MgZnSe2 (R3m) by DFT (r2SCAN) => refractive index for light polarized perpendicular to the c axis 2.308, refractive index nc (E ∥ c) 2.265
Si2ON2 (Cmc21) by DFT (r2SCAN) => index of refraction for a-polarized light 1.729, refractive index for polarisation parallel to the b-axis 1.798, refractive index nc (E ∥ c) 1.833 [measured: refractive index = 1.855 (at 589 nm, middle principal value), refractive index = 1.74 (sinoite, at 589 nm, least principal value)]
AsCdPSi (I2₁2₁2₁, #24) by DFT (r2SCAN) => index of refraction for a-polarized light 3.234, refractive index for polarisation parallel to the b-axis 3.244, refractive index nc (E ∥ c) 3.209
AgAlSTe (I2₁2₁2₁, #24) by r²SCAN and r²SCAN+rVV10 => index of refraction for a-polarized light 2.526, refractive index for polarisation parallel to the b-axis 2.599, refractive index nc (E ∥ c) 2.541